Computed values

compound; symmetry; case; method; remark; result; experimental value
SrGaAlTe4; P4/nbm; -; HSE06 with spin–orbit coupling; -; "undoped conductivity over relaxation time (a, 900 K) 0.0011 ×10¹⁸ per Ω m s; undoped conductivity over relaxation time (c, 900 K) 0.0016 ×10¹⁸ per Ω m s"; -
Pt3Ge2; Cmcm; (130) surface; r2SCAN; -; surface energy 1.03 J/m²; -
RbNdSiSe₄; P2₁/m; -; r2SCAN+rVV10 shifted to the HSE06 gap; -; "refractive index at 589 nm (at 34° from c) 2.38; refractive index at 589 nm (along b) 2.46; refractive index at 589 nm (at 15° from a) 2.51"; -
(100)-oriented MgTl₂SiTe₄ surface; I4̄2m; 4.2-Å-thick slab; r2SCAN; -; surface electron affinity 4.30 eV; -
KLiBi₂F₈; P1̄; -; r2SCAN; -; "quadrupole coupling size (Li) 0.318 MHz; highest NQR line (Li) 0.160 MHz; field gradient Vzz (Bi) -8.28 ×10²¹ V/m²; field gradient's asymmetry (Bi) 0.43; quadrupole coupling size (Bi) 84.5 MHz; highest NQR line (Bi) 13.9 MHz"; -
SnIn₂S₂Te₂; R3m; -; rVV10; -; formation energy -0.40 eV per atom; -
In₄S₂Te₃Se; P1; (010)-plane biaxial strain: -1%; PBEsol; -; "energy relative to the unstrained cell 0.752 meV/atom; mean in-plane stress, positive in tension -0.370 GPa"; -
Ag₂MnCr₂Se₆; C2/m; -; r2SCAN; -; "elastic constant (C11) 117 GPa; elastic constant (C12) 33.6 GPa; elastic constant (C13) 45.3 GPa; elastic constant (C22) 98.4 GPa; elastic constant (C23) 26.3 GPa; elastic constant (C33) 78.4 GPa"; -
Na₂CoS₂; Ibam; -; r2SCAN; -; "shear modulus 16.2 GPa; Young's modulus 42.5 GPa; Poisson ratio 0.31; density 2.78 g/cm³; hydrostatic bulk modulus 37.1 GPa; universal anisotropy index 0.42"; -
Mo₂N(001)/Ge₂As₂Te₅(0001); -; -; r2SCAN+rVV10; -; "shortest distance across 2.68 Å; interface dipole -0.36 eV"; -
TiRh₂; -; (010) thin film, thickness: approx. 12 Å; PBEsol; -; "lattice constant a 3.714 Å; lattice constant b 3.820 Å; mean distance to the nearest neighbour 2.612 Å; height between the outermost atoms 9.779 Å"; -
Ca₂In₆Sn; P3̄m1; -; r2SCAN; -; "quadrupole coupling size (In) 117 MHz; highest NQR line (In) 18.8 MHz; field gradient Vzz (Sn) -5.93 ×10²¹ V/m²; field gradient's asymmetry (Sn) 0.00"; -
ZrP₂S₆; P4₂/m; -; r2SCAN shifted to the HSE06 gap; -; "refractive index at long wavelengths 2.44; electronic permittivity 5.98; refractive index at 589 nm 2.64; birefringence at long wavelengths 0.210; birefringence at 589 nm 0.243; onset of direct absorption at 1 per μm 2.85 eV"; -
Y₂HfNiCu₂Al₃; Amm2; -; r2SCAN; -; phonon-limited resistivity at 300 K 49.9 μΩ cm; -
CsHg₂InSe₄; I222; -; RS-DDH; -; calculated band gap 2.75 eV; -
Ti₂In; Cmcm; (001)-plane biaxial strain: -1.5%; r2SCAN; -; "longest distance from In to its first shell of neighbours 3.103 Å; strain normal to the (001) plane 0.771 %"; -
Ti₂NbRh₂Al₅; P4/mbm; -; r2SCAN; -; "interband ε2 (3 eV) 14; interband ε2 (5 eV) 11"; -
Mn₂MoGa; P4/mmm; -; r2SCAN; -; magnetic moment 1.38 μB per atom; -
LaTiNi₂Zn; I4̄m2; -; SevenNet-l3i5 (machine-learned potential); -; lowest optical phonon at the zone centre (negative if imaginary) 85.14 cm⁻¹; -
BaCo10As6; Pnma; -; r2SCAN; -; "electrons per atom (filled shells, Ba 5p) 6.0; band centre from the Fermi level (filled shells, Ba 5p) -13.49 eV; electrons per atom (filled shells, Co 3d) 7.9; band centre from the Fermi level (filled shells, Co 3d) -2.12 eV; electrons per atom (filled shells, As 4s) 1.6; band centre from the Fermi level (filled shells, As 4s) -12.20 eV"; -
C8H5ClN4; P-1; -; r2SCAN+rVV10; -; "field gradient Vzz (Cl) 34.6 ×10²¹ V/m²; field gradient's asymmetry (Cl) 0.25; quadrupole coupling size (Cl) 68.4 MHz; highest NQR line (Cl) 34.6 MHz"; -
TiNb₂V; P4/mmm; -; r2SCAN; -; states at the Fermi level 1.20 per eV per atom; -
Sc₆Ni₂Ga; Immm; -; r2SCAN; -; "states at the Fermi level per eV per atom of its element (Sc 3d) 0.84; states at the Fermi level per eV per atom of its element (Ni 3d) 0.33; states at the Fermi level per eV per atom of its element (Ga 4s) 0.013; states at the Fermi level per eV per atom of its element (Ga 4p) 0.18"; -
K₃TlBr₆; P2₁/c; -; HSE06; -; calculated band gap 2.92 eV; -
tetragonal SnP; -; -; PET-OMAD-S (machine-learned potential); without LO-TO splitting; highest zone-center phonon 227 cm⁻¹; -
AuSn₄Sb₅; Fmmm; -; PBEsol; -; density of states within about 0.4 eV of the Fermi level 0.526 states/eV per atom; -
KTlCdSnSe₄; I222; -; PET-OMat-S (machine-learned potential); -; formation energy -0.65 eV per atom; -
CsRbGeSe₂S; C2/m; -; r2SCAN+rVV10; -; "electron mass (at 20° from the normal to the ab plane) 0.90 m_e; electron mass (along b) 0.91 m_e; electron mass (at 20° from a) 2.6 m_e"; -
Sc₄AsS₄; I4/m; -; r2SCAN; metallic, and in good metals electrons carry most of the heat; "electronic thermal conductivity by Wiedemann Franz at 300 K 20 W/(m K); bulk over shear modulus 1.49; longitudinal sound speed 6.56 km/s; transverse sound speed 3.91 km/s; mean sound speed 4.32 km/s; Debye temperature 472 K; minimum lattice thermal conductivity 1.1 W/(m K)"; -
Ca3ZrSi2O9; P21/c; -; r2SCAN; -; "electron Frohlich coupling 7.51; mean longitudinal polar phonon 64 meV"; -
C16H10Br2F4N6O2; P-1; -; r2SCAN+rVV10; -; volume 10.9 Å³ per atom; volume 11.88 Å³/atom (293 K, diffraction)
LiGdSi₂; Pnma; -; r2SCAN; -; "plasma frequency 2.48 eV; rms Fermi velocity 3.88 ×10⁵ m/s; resistivity times mean free path 34.1 ×10⁻¹⁶ Ω m²; lowest plasma frequency 1.59 eV; highest plasma frequency 3.55 eV; resistivity times mean free path along best axis 17.8 ×10⁻¹⁶ Ω m²"; -